formula	cell volume (experimental) [Å³]
CeP2N2O8 (Imma, Z = 4, diffraction)	841.3